Simulation summary

[hybrid DFT (HSE06)] alpha-Bi2O3 (space group P21/c): theoretical minimum direct band gap = 3.58 eV; vs experiment: Bi2O3 (β, tetragonal, P-421c): band gap 2.58 eV
[hybrid DFT (HSE06)] ReAlBi2O8 (space group Pm): theoretical minimum direct band gap = 4.60 eV
[r2SCANh] NbYCa2O6 (space group P21/c): theoretical minimum direct band gap = 4.95 eV, volumetric mass density = 4.58 g cm⁻³, ΔE vs. competing phases = 9 meV per atom
[hybrid DFT (HSE06)] Cd3AsSe4Br (space group P63mc): theoretical minimum direct band gap = 2.90 eV
[r2SCANh] LuSBr (space group Pnma): theoretical minimum direct band gap = 3.62 eV, volumetric mass density = 5.64 g cm⁻³, ΔE vs. competing phases = 91 meV per atom; vs experiment: LuSBr (FeOCl type, Pmmn): density 5.67 g/cm³ (X-ray density)
[hybrid DFT (HSE06)] boron oxide (space group Fdd2): theoretical minimum direct band gap = 8.41 eV
[hybrid DFT (HSE06)] Li2GeO3 (space group Cmc21): theoretical minimum direct band gap = 5.78 eV, theoretical band gap in the presence of spin-orbit coupling = 5.71 eV, volumetric mass density = 3.50 g cm⁻³, ΔE vs. competing phases = -37 meV per atom; vs experiment: optical gap 6.0 eV, density 3.5 g/cm³ (single crystal, 293 K, ultrasonic velocity)
[PBE0] Sc2O6S (space group C222): theoretical minimum direct band gap = 6.42 eV, volumetric mass density = 2.74 g cm⁻³, ΔE vs. competing phases = 135 meV per atom
[r2SCAN+U] iron(II) phosphite (space group Pnma): theoretical minimum direct band gap = 3.58 eV
[hybrid DFT (HSE06)] BiZnO2Br (space group P4mm): theoretical minimum direct band gap = 3.94 eV
[hybrid DFT (HSE06)] MgRa2TeO6 (space group R-3m): theoretical minimum direct band gap = 4.50 eV
[hybrid DFT (HSE06)] lithium trifluoroberyllate (space group R-3): theoretical minimum direct band gap = 9.85 eV
[hybrid DFT (HSE06)] lithium hexafluorogermanate (space group P42/mnm): theoretical minimum direct band gap = 8.81 eV
[r2SCAN+rVV10] ScNdRb2Se4 (space group R-3m) (remark: 4f levels left out): theoretical minimum direct band gap = 2.40 eV
[hybrid DFT (HSE06)] NbTaLi2Se4 (space group P-6m2): theoretical minimum direct band gap = 1.52 eV
[hybrid DFT (HSE06)] RuCsO3 (space group P63/mmc): theoretical minimum direct band gap = 2.65 eV, volumetric mass density = 5.02 g cm⁻³